tetragonal TbNi₂P₂ (I4/mmm) was studied in PBEsol, quasi-harmonic to first order, at constant pressure, with the electrons' part, if any, where its C_p at room temperature (PBEsol) equals 115.5 J/(mol K). Within PET-OMAD-S (machine-learned potential), YLuNi2Sb2 (P-4m2) is found to have an average linear thermal expansion coefficient at room temperature of 12.01 10⁻⁶/K, a Grüneisen γ(300 K) of 1.833, an isobaric heat capacity at room temperature of 146.10 J/(mol K) and an entropy at 298.15 K of 214.98 J/(mol K). cubic CaYIr₄ (F4̄3m) (temperature: 300) was studied in PET-OMAD, anharmonic (SCPH), at 300 K (on a structure that the potential relaxed and DFT didn't), where its V(300 K) from SCPH with an ML potential equals 17.61 Å³ per atom and its vibrational entropy at room temperature from SCPH with a machine-learning potential equals 230.4 J/(mol K). zinc-blende InP (at 2 gigapascals) was studied in PBEsol, where its average linear thermal expansion coefficient at room temperature equals 3.061 10⁻⁶/K, its Grüneisen γ(300 K) equals 0.462, its isobaric heat capacity at room temperature equals 44.94 J/(mol K) and its entropy at 298.15 K equals 63.94 J/(mol K). In experiments on InP (F-43m) at ambient pressure, the linear thermal expansion coefficient is 4.6 10⁻⁶/K (300 K), the Grüneisen parameter is 0.6 (high-temperature value, thermal expansion) and the standard entropy is 59.8 J/(mol K) (298.15 K, evaluated compilation). In experiments on InP (cubic, F-43m) at ambient pressure, the heat capacity is 45.44 J/(mol K). Within PET-MAD, anharmonic (SCPH), at 300 K, on a structure that the potential relaxed and DFT didn't, monoclinic GaAlO₃ (temperature: 300) is found to have a V(300 K) from SCPH with an ML potential of 9.95 Å³ per atom and a vibrational entropy at room temperature from SCPH with a machine-learning potential of 70.0 J/(mol K). Within PBEsol, tetragonal Hf₂Cd (I4/mmm) is found to have an entropy at 298.15 K of 128.64 J/(mol K). hexagonal RbMo₃Te₃ (P6₃/m) was studied in PBEsol, harmonic, where its edge ratio ν_high/ν_low of the lowest-frequency vibrational band gap calculated with PBEsol (1 if no gap opens) equals 1.06, its phonon zero-point energy (ZPE) with the PBEsol functional equals 26.9 meV per atom and its PBEsol vibrational entropy S_vib at 298 K equals 269.5 J/(mol K). tetragonal LiBi₂ (P4/mmm) (temperature: 300) was studied in PET-OMAD, anharmonic (SCPH), at 300 K (on a structure that the potential relaxed and DFT didn't), where its V(300 K) from SCPH with an ML potential equals 27.06 Å³ per atom and its vibrational entropy at room temperature from SCPH with a machine-learning potential equals 141.3 J/(mol K). KNaAl2Se4 (I422) (element: Na) was studied in a learned potential, harmonic, on a structure that the potential relaxed and DFT didn't, where its upper edge divided by lower edge of the lowest-frequency gap in the phonon spectrum computed with a machine-learning force field (1 without a gap) equals 1.38, its ZPE (MLIP) equals 32.5 meV per atom, its vibrational entropy at 298 K by a learned potential equals 288.0 J/(mol K), its average vibrational frequency of Na from a machine-learning potential equals 80 cm⁻¹ and its one-dimensional root-mean-square displacement of sodium at 298 K (MLIP) equals 0.330 Å. Within PBEsol with the coupling to phonons, orthorhombic WP₂ (Cmc2₁) is found to have a Sommerfeld constant γ of 1.63 mJ/(mol K²). When it is measured, the Sommerfeld coefficient is 1.5 mJ/(mol K²) (at low temperatures, by heat capacity, on single crystals). monoclinic NaSi₃BO₈ (C2) (element: Na) was studied in a learned potential, harmonic, on a structure that the potential relaxed and DFT didn't, where its upper edge divided by lower edge of the lowest-frequency gap in the phonon spectrum computed with a machine-learning force field (1 without a gap) equals 1.05, its ZPE (MLIP) equals 105.5 meV per atom, its vibrational entropy at 298 K by a learned potential equals 178 J/(mol K) and its average vibrational frequency of Na from a machine-learning potential equals 163 cm⁻¹. InI (Cmcm) (at 2 GPa) was studied in PET-OMAD-S (machine-learned potential), where its wavenumber of the lowest-lying optical phonon at the Brillouin zone centre (negative if imaginary) equals 33.42 cm⁻¹, its average linear thermal expansion coefficient at room temperature equals 28.55 10⁻⁶/K, its Grüneisen γ(300 K) equals 2.020, its isobaric heat capacity at room temperature equals 51.98 J/(mol K) and its entropy at 298.15 K equals 109.92 J/(mol K). Experiment gives InI (Cmcm) at ambient pressure a linear thermal expansion coefficient of 66 10⁻⁶/K (along c, 298 to 498 K, X-ray diffraction), a heat capacity of 52.7 J/(mol K) (single crystal, 300 K) and a standard entropy of 31 cal/(mol K) (298 K). Within harmonic phonons (r2SCAN+U, with PBEsol+U's Born charges), orthorhombic LiNi₂O₄ (Imma) is found to have a r²SCAN+U mean phonon frequency ⟨ω⟩ of 444 cm⁻¹, a highest lattice vibrational frequency from r2SCAN with a Hubbard U correction of 700 cm⁻¹, an E_ZPE (r²SCAN+U) of 82.6 meV per atom and a r2SCAN+U harmonic constant-volume heat capacity at 298 K of 119.0 J/(mol K). rock-salt BaSe (Fm3̄m) was studied in LDA, where its average linear thermal expansion coefficient at room temperature equals 12.63 10⁻⁶/K, its Grüneisen γ(300 K) equals 1.417, its isobaric heat capacity at room temperature equals 49.66 J/(mol K) and its entropy at 298.15 K equals 89.44 J/(mol K). In experiments on it, the standard entropy is 89.6 J/(mol K) (298 K). monoclinic Na₂Sr₂PbO₅ (C2) was studied in a learned potential, quasi-harmonic to first order, at constant pressure, on a structure that the potential relaxed and DFT didn't, where its heat capacity at constant pressure at 300 K by a learned potential equals 218 J/(mol K). hexagonal HfZr₅ (P6̄2m) was studied in PBEsol, quasi-harmonic to first order, at constant pressure, with the electrons' part, if any, where its C_p at room temperature (PBEsol) equals 150.0 J/(mol K). Within PBEsol, harmonic, at constant volume, tetragonal NaRh₂As₂ (I4/mmm) (element: Na) is found to have a PBEsol harmonic phonon heat capacity C_V at 298 K of 117.5 J/(mol K). Within PBEsol, L12 AuAg₃ is found to have a wavenumber of the lowest-lying optical phonon at the Brillouin zone centre (negative if imaginary) of 104.0 cm⁻¹, an average linear thermal expansion coefficient at room temperature of 15.79 10⁻⁶/K, a Grüneisen γ(300 K) of 2.567, an isobaric heat capacity at room temperature of 101.48 J/(mol K) and an entropy at 298.15 K of 169.92 J/(mol K). Within PET-OMat, quasi-harmonic to first order, at constant pressure (on a structure that the potential relaxed and DFT didn't), NaTmPb2 (P4/mmm) is found to have a heat capacity at constant pressure at 300 K by a learned potential of 99.6 J/(mol K). Within PBEsol, harmonic, at constant volume, orthorhombic TbTl₉ (Cmmm) is found to have a PBEsol harmonic phonon heat capacity C_V at 298 K of 248 J/(mol K). hexagonal Zr₃Nb₂Ge₃B (P6₃/mcm) was studied in r2SCAN, quasi-harmonic to first order, at constant pressure, with the electrons' part, if any, where its r2SCAN isobaric heat capacity at room temperature equals 205.2 J/(mol K). D019 Ti₃Ga was studied in PET-OMAD-S (machine-learned potential), where its average linear thermal expansion coefficient at room temperature equals 0.939 10⁻⁶/K, its linear thermal expansivity normal to the c-axis at room temperature equals 2.596 10⁻⁶/K, its linear thermal expansivity along c at room temperature equals -2.374 10⁻⁶/K, its Grüneisen γ(300 K) equals 0.152, its isobaric heat capacity at room temperature equals 92.60 J/(mol K) and its entropy at 298.15 K equals 115.52 J/(mol K). Within r2SCAN+D4, harmonic, tetragonal Ta₂NbBr₇ (I4/mmm) is found to have an edge wavenumber ratio ν_high/ν_low for the first gap in the r2SCAN lattice vibration spectrum (1 in the absence of a gap) of 1.05, a DFT-r2SCAN zero point energy of 25.8 meV per atom and a r²SCAN-calculated S_vib at 298 K of 393 J/(mol K). Within PBEsol, c-BN is found to have an average linear thermal expansion coefficient at room temperature of 1.625 10⁻⁶/K, a Grüneisen γ(300 K) of 0.824, an isobaric heat capacity at room temperature of 16.228 J/(mol K) and an entropy at 298.15 K of 6.718 J/(mol K). In experiments on it, the linear thermal expansion coefficient is 4.9 10⁻⁶/K (cubic (cBN), 298 to 1273 K) and the heat capacity is 15 J/(mol K) (zinc blende, 300 K, approximate). In experiments on BN (hexagonal, P63/mmc), the standard entropy is 14.8 J/(mol K) (298 K). cubic LuNi₂Al (Fm3̄m) was studied in PBEsol, quasi-harmonic to first order, at constant pressure, where its C_p at room temperature (PBEsol) equals 98.4 J/(mol K). orthorhombic NaAuS (Cmcm) (element: Na) was studied in r2SCAN+rVV10, harmonic, at constant volume, where its molar heat capacity at constant volume at 298 K (harmonic, r²SCAN) equals 69.9 J/(mol K). Within PET-MAD corrected by r2SCAN, by thermodynamic integration, Ti2Cu (I4/mmm) is found to have a melting temperature of 1387 K, a latent heat of melting from a potential corrected by density functional theory of 53.4 kJ/mol and a volume change on fusion from a machine-learning potential with DFT corrections of 1.8 %. In the lab, Ti2Cu (I4/mmm) shows a melting point of 990 °C. Within PBEsol, tetragonal GeS₂ (I4̄2d) is found to have a wavenumber of the lowest-lying optical phonon at the Brillouin zone centre (negative if imaginary) of 90.63 cm⁻¹, an average linear thermal expansion coefficient at room temperature of 13.24 10⁻⁶/K, a Grüneisen γ(300 K) of 0.484, an isobaric heat capacity at room temperature of 66.54 J/(mol K) and an entropy at 298.15 K of 89.04 J/(mol K). In the lab, GeS2 (amorphous) shows a linear thermal expansion coefficient of 7 10⁻⁶/K. In the lab, GeS2 (phase not stated) shows a heat capacity of 15.702 cal/(mol K) (298 K) and a standard entropy of 87 J/(mol K) (298 K). tetragonal LaIr₂Ge₂ (P4/nmm) (element: Ge) was studied in r2SCAN, harmonic, at constant volume, where its molar heat capacity at constant volume at 298 K (harmonic, r²SCAN) equals 119.0 J/(mol K). Within PBEsol, KH (Fm-3m) (remark: doubtful) is found to have an average linear thermal expansion coefficient at room temperature of 34.08 10⁻⁶/K, a Grüneisen γ(300 K) of 1.090, an isobaric heat capacity at room temperature of 38.78 J/(mol K) and an entropy at 298.15 K of 49.92 J/(mol K). Experimentally, it has a linear thermal expansion coefficient of 39 10⁻⁶/K (293 to 673 K) and a heat capacity of 37.91 J/(mol K). C15 HfW₂ (Fd3̄m) was studied in PBEsol, where its wavenumber of the lowest-lying optical phonon at the Brillouin zone centre (negative if imaginary) equals 131.5 cm⁻¹, its average linear thermal expansion coefficient at room temperature equals 4.644 10⁻⁶/K, its Grüneisen γ(300 K) equals 1.472, its isobaric heat capacity at room temperature equals 72.96 J/(mol K) and its entropy at 298.15 K equals 107.07 J/(mol K). Within PBEsol, tetragonal LuAsO₄ (I4₁/amd) is found to have a wavenumber of the lowest-lying optical phonon at the Brillouin zone centre (negative if imaginary) of 85.59 cm⁻¹, an average linear thermal expansion coefficient at room temperature of 3.832 10⁻⁶/K, a Grüneisen γ(300 K) of 0.670, an isobaric heat capacity at room temperature of 111.96 J/(mol K) and an entropy at 298.15 K of 120.66 J/(mol K).